Computed values

Sc₄C₃ (I4̄3d) by r2SCAN → cell volume per atom 13.3 A^3/atom
β-CsBiS2 (P21/c) by PBEsol → cell volume per atom 32.9 A^3/atom
lead monoxide (Pm3̄m) by PBEsol → cell volume per atom 15.7 A^3/atom [experimental value: PbO (P4/nmm): volume 19.63 Å³/atom (78 K, diffraction)]
ThTa₂O₇ (C2/m) by HSE06 → cell volume per atom 12.4 A^3/atom
LiSbS₂ (P3̄m1) by r2SCAN+rVV10 → cell volume per atom 20.4 A^3/atom
YGe₃ (Cmcm) by r2SCAN → cell volume per atom 20.7 A^3/atom
Hf₅Ti₂In₅ (C2/m) by r2SCAN → cell volume per atom 21.0 A^3/atom
TlPb₂IrO₈ (Cmmm) by r2SCAN → cell volume per atom 13.4 A^3/atom
Y3Ag3SnSe8 (R-3m) by r2SCAN+rVV10 → cell volume per atom 25.0 A^3/atom
Hg₂GaBi₅ (Cm) by PBEsol → cell volume per atom 27.8 A^3/atom
K₂NaCl₃ (P3̄m1) by r2SCAN+rVV10 → cell volume per atom 27.2 A^3/atom
HfTiMn₄ (F4̄3m) by r2SCAN (remark: doubtful) → cell volume per atom 13.7 A^3/atom